First-principles data

Measurements on unstrained P4S9 (P21/c) find a volume of 25.03 Å³/atom (diffraction). Calculations on P4S9 (space group P21/c) (+2% uniaxial strain along [100]) with rVV10 yield a V/N of 25 Å^3/atom.
With r²SCAN, we obtain for rhombohedral ScAlF6 (space group R-3) a c-axis electron effective mass of 47 mₑ.
Calculations on tetragonal Y5AsTe4 (space group I4/mmm) with r²SCAN+rVV10 yield a free-carrier plasma energy without interband screening of 3.76 eV, a minimum unscreened plasma energy over polarizations of 1.58 eV, a lowest plasmon energy ħω_pl of 16.14 eV, a solar absorptance of an opaque sample of 56 %, a daylight transmittance of a 10 nm film of 62 % and a hyperbolic bandwidth of 0.53 eV.
Calculations on orthorhombic Hf3B4 (space group Immm) with r²SCAN-L yield an E_form of -0.9 eV/atom.
With r²SCAN+rVV10, we obtain for tetragonal RbMg4Bi2As (space group P4/mmm) an ab-plane effective electron mass of 0.33 mₑ and a c-axis electron effective mass of 0.15 mₑ.
With r²SCAN, we obtain for orthorhombic TaNi3AlGa (space group Pmmm) a V/N of 13 Å^3/atom.
Calculations on Mg2Rh (space group I4/mmm) with r²SCAN yield a ħω_p,a of 5.1 eV and a c-axis plasma frequency of 6.4 eV.
Calculations on YHfAs (space group P4/nmm) with SCAN yield an E_form of -1.0 eV/atom.
In the lab, Li4GeS4 (Pnma) shows a band gap of 4.13 eV (orthorhombic). With G0W0@PBE, we obtain for thio-LISICON Li4GeS4 (at the r2SCAN geometry) a computed minimum direct band gap of 4.36 eV.
Calculations on RbN3 (space group R-3m) with GGA-PBEsol yield a lowest optical phonon frequency at Γ (imaginary shown as negative) of 114.4 1/cm, an orientationally averaged electronic relative permittivity εr,∞ of 2.234, a direction-averaged n(0) of 1.495 and a birefringence (ne − no) of 0.367.
With HSE, we obtain for bradleyite (Na3Mg(CO3)(PO4)) a computed minimum direct band gap of 6.52 eV and a bandgap calculated with spin–orbit coupling (SOC) of 6.52 eV.
Calculations on orthorhombic MgNiSn (space group Pnma) with r²SCAN yield a bare plasma frequency ωpl of 4.49 eV, a root-mean-square Fermi velocity of 6.01 ×10⁵ m/s, a product of electrical resistivity ρ and carrier mean free path λ of 15.4 ×10⁻¹⁶ Ω m², a lowest plasma frequency ωp of 4.36 eV, a largest intraband plasma frequency of 4.75 eV and a figure of merit ρλ along the optimal transport axis of 13.6 ×10⁻¹⁶ Ω m².
Calculations on monoclinic Li2B6O9F2 (space group Cc) with r²SCAN+SOC yield a spin splitting of the valence band of 0.00 meV and a spin splitting of the conduction band of 0.00 meV.
With r²SCAN, we obtain for tetragonal Li2RuO4 (space group P4122) an average partial charge on lithium by Bader partitioning of 0.90 e, an average partial charge on ruthenium by Bader partitioning of 2.23 e and an average partial charge on oxygen by Bader partitioning of -1.01 e.
Calculations on CuTaS2 (space group P63mc) with r²SCAN yield a bare plasma frequency ωpl of 0.41 eV, a root-mean-square Fermi velocity of 2.27 ×10⁵ m/s, a product of electrical resistivity ρ and carrier mean free path λ of 684 ×10⁻¹⁶ Ω m², a lowest plasma frequency ωp of 0.39 eV, a largest intraband plasma frequency of 0.46 eV and a figure of merit ρλ along the optimal transport axis of 579 ×10⁻¹⁶ Ω m².
Calculations on hexagonal LaY2Ag6 (space group P6/mmm) with r²SCAN yield a real relative permittivity (n² − k²) at 633 nm of -11 and an Im(ε) at 633 nm of 9.3.